Ru8Ge in I4/mmm; PBEsol+DMFT; coefficient of the T-linear term in the electronic heat capacity 23.679 mJ/(mol K²)
chromium diboride (CrB2) in R-3m; PBEsol+DMFT; coefficient of the T-linear term in the electronic heat capacity 3.528 mJ/(mol K²); vs experiment: CrB2 (P6/mmm): Sommerfeld coefficient = 12.99 mJ/(mol K²) (at a low temperature, from the heat capacity, on a single crystal)